Calculated properties

Formula; Symmetry; Case; Method; Remark; Result; experimental value
HfZrIr2Co2Tl2; P-4m2; -; MGGAC; -; net magnetic moment μ 0.28 μB per atom; -
platinum monosilicide (PtSi); P4/nmm, no. 129; -; r2SCAN meta-GGA; -; "plasma frequency 4.65 eV; Fermi-surface rms average of vF 10.3 ×10⁵ m/s; interconnect figure of merit ρλ 24.3 ×10⁻¹⁶ Ω m²; smallest principal plasma frequency 4.59 eV; maximum Drude plasma frequency 4.76 eV; ρλ along the most favorable axis 22.1 ×10⁻¹⁶ Ω m²"; PtSi (Pnma): plasma energy = 3.69 eV (film, IR ellipsometry)
KNa₂Sb; Fm3̄m, no. 225; (001) biaxial strain, ε = +1.6%; DFT-LDA; -; calculated Eg^dir 0.805 eV; KNa2Sb (cubic, AlCu2Mn type, Fm-3m): band gap = 1.0 eV (p-type)
ZrPdCuAl; P-6m2; -; r2SCAN meta-GGA; -; formation enthalpy -0.61 eV/atom; -
Ca3Ni2Rh2As4; P-3m1; -; r2SCAN meta-GGA; -; (ρλ)_max (worst transport axis) 90.6 ×10⁻¹⁶ Ω m²; -
ordered Cd₀.₅Zn₀.₅Te; Cm, no. 8; -; r2SCAN+rVV10 and r2SCAN; signs depend on the cell's orientation; "piezoelectric matrix element e31 (stress-charge form) 0.00 C/m²; piezoelectric matrix element e32 (stress-charge form) -0.03 C/m²; piezoelectric matrix element e33 (stress-charge form) 0.01 C/m²; piezoelectric matrix element e35 (stress-charge form) -0.03 C/m²"; -
ZrMoSi; Pnma, no. 62; (001) biaxial strain, ε = +0.75%; PET-OMat-S (machine-learned potential); -; "ΔE vs. the undeformed cell 2.015 meV per atom; average in-plane stress (tensile positive) 2.533 GPa"; -
Ba2CeCu2Se5; C2/m; -; r2SCAN+rVV10 shifted to the HSE06 gap; -; "static refractive index n(0) 2.82; high-frequency dielectric constant 7.94; optical constant n at 589 nm 2.80; double refraction at long wavelengths 0.440; Δn(589 nm) 0.187; direct absorption onset at α = 1 μm⁻¹ 1.32 eV"; -
2H-tungsten(IV) selenide; -; defect pair of Cl replacing Se and a Se monovacancy; HSE06 hybrid DFT; -; "spin magnetic moment in the +1 charge state 0 Bohr magnetons; spin magnetic moment in the 0 charge state 1 Bohr magnetons; spin magnetic moment in the -1 charge state 0 Bohr magnetons"; -
SrMgSi; Pnma; Sr vacancy, in the growth that favours it most; r2SCAN with HSE06 band edges; -; "charge-state 0 formation energy (EF at the VB maximum) 1.93 eV; charge-state -1 formation energy (EF at the VB maximum) 1.94 eV; charge-state -2 formation energy (EF at the VB maximum) 1.97 eV"; -
Rb3CuCd2Cl9; P-3m1; -; r2SCAN+rVV10; -; net magnetic moment μ 0.07 μB per atom; -
Rb3ScU2Se6; C2/m; -; r2SCAN+rVV10; -; formation enthalpy -1.69 eV/atom; -
AuAlS₂; C2/c, no. 15; -; r2SCAN meta-GGA; -; "shortest Au–S distance 2.33 Å; shortest Al–S distance 2.37 Å"; -
potassium metaborate (KBO₂); R3̄c, no. 167; -; r2SCAN meta-GGA; -; "Fröhlich coupling constant α for electrons 3.52; electron-polaron binding energy Eb 167 meV; effective mass of the electron polaron 1.3 m_0; Fröhlich coupling constant α for holes 8.20; mean polar LO phonon energy 45 meV"; -
PdAuGe2; P-3m1; -; r2SCAN meta-GGA; -; "Fermi-level DOS projected onto Pd 4d orbitals (per eV per Pd atom) 0.17; Fermi-level DOS projected onto Au 5d orbitals (per eV per Au atom) 0.090; Fermi-level DOS projected onto Ge 4s orbitals (per eV per Ge atom) 0.069; Fermi-level DOS projected onto Ge 4p orbitals (per eV per Ge atom) 0.34"; -
SnGeSi2O8; C2/m; -; GGA-PBEsol; -; εs 13.2; -
CaSbS₃; Pnma, no. 62; -; r2SCAN meta-GGA; -; "reflectivity at 450 nm 31 %; reflectivity at 550 nm 29 %; reflectivity at 633 nm 36 %; reflectivity at 650 nm 36 %"; -
CrFe₄Cu; F4̄3m, no. 216; -; r2SCAN meta-GGA; -; lowest zone-center optical phonon frequency (negative if imaginary) 27.54 cm^-1; -
P-31m Li2ZrF6(10-10) on I-42d CuGaSe2(101); -; -; r2SCAN+rVV10 with HSE06 band edges; -; "valence band offset of the film with respect to the substrate -4.97 eV; conduction band offset of the film with respect to the substrate 2.65 eV"; -
Sm₄Ti₃O₁₂; R3̄, no. 148; -; r2SCAN meta-GGA; -; formation enthalpy -3.62 eV/atom; -
crystalline W₃MoC₄/a-HfO₂, interfacial oxygen 2 nm⁻²; -; -; r2SCAN meta-GGA; "a learned potential made the glass; this method failed its lab check"; metal gate effective work function 4.728 eV; -
3C-gallium monophosphide; -; P monovacancy; HSE06 hybrid DFT; "v_P can rearrange into a lower defect; shallow levels aren't counted"; maximum stable charge 3 e; -
Ba₇PtAu₄; Cm, no. 8; -; r2SCAN meta-GGA; -; N(EF) 0.64 per eV per atom; -
Mg₈AgIn₂; P4/mmm, no. 123; -; r2SCAN meta-GGA; -; "EFG Vzz (Ag) 4.65 ×10²¹ V/m²; electric field gradient asymmetry η at the silver nucleus 0.00; EFG Vzz (In) 3.66 ×10²¹ V/m²; electric field gradient asymmetry η at the indium nucleus 0.00; unsigned quadrupole coupling constant (QCC) of In 68.3 MHz; In NQR frequency ν_NQR (highest line) 11.4 MHz"; -
Au₂CoSn; P4/mmm, no. 123; -; r2SCAN meta-GGA; -; net magnetic moment μ 0.49 μB per atom; -
Sr₂AgSi₃; Fmmm, no. 69; -; r2SCAN meta-GGA; -; "Fermi-level DOS projected onto Sr 4d orbitals (per eV per Sr atom) 0.14; Fermi-level DOS projected onto Ag 4d orbitals (per eV per Ag atom) 0.010; Fermi-level DOS projected onto Si 3p orbitals (per eV per Si atom) 0.11"; -
I4/mmm La2BiO2(101) on I-42d ZnGeP2(110); -; -; r2SCAN+rVV10 with HSE06 band edges; this method failed a lab check: a barrier's change between two metals on one substrate; "electron Schottky barrier 1.61 eV; hole Schottky barrier 0.260 eV"; -
Ir2NiSi; I4/mcm; (101) surface, ending in Ir over NiSi; r2SCAN meta-GGA; -; surface formation energy 2.39 J/m2; -
Na₃Ca₃OsO₈; R3̄m, no. 166; -; r2SCAN shifted to the HSE06 gap; -; "static refractive index n(0) 2.40; high-frequency dielectric constant 5.77; optical constant n at 589 nm 2.28; double refraction at long wavelengths 0.431; Δn(589 nm) 0.112; direct absorption onset at α = 1 μm⁻¹ 1.28 eV"; -
magnesium chromite (MgCr₂O₄); Fd3̄m, no. 227; -; r2SCAN, Reuss's bound at 300 K; -; r2SCAN-calculated K_Reuss at 300 K 182.0 GPa; bulk modulus = 182.5 GPa (normal spinel, literature compression study)
InGaAlSb₃; Cm, no. 8; uniaxially strained by +3% along [001]; HSE06 hybrid DFT; -; calculated band gap 0.87 eV; -
SrIrIn₃; Pnma, no. 62; -; r2SCAN meta-GGA; -; calculated Eg (with SOC) 0.00 eV; -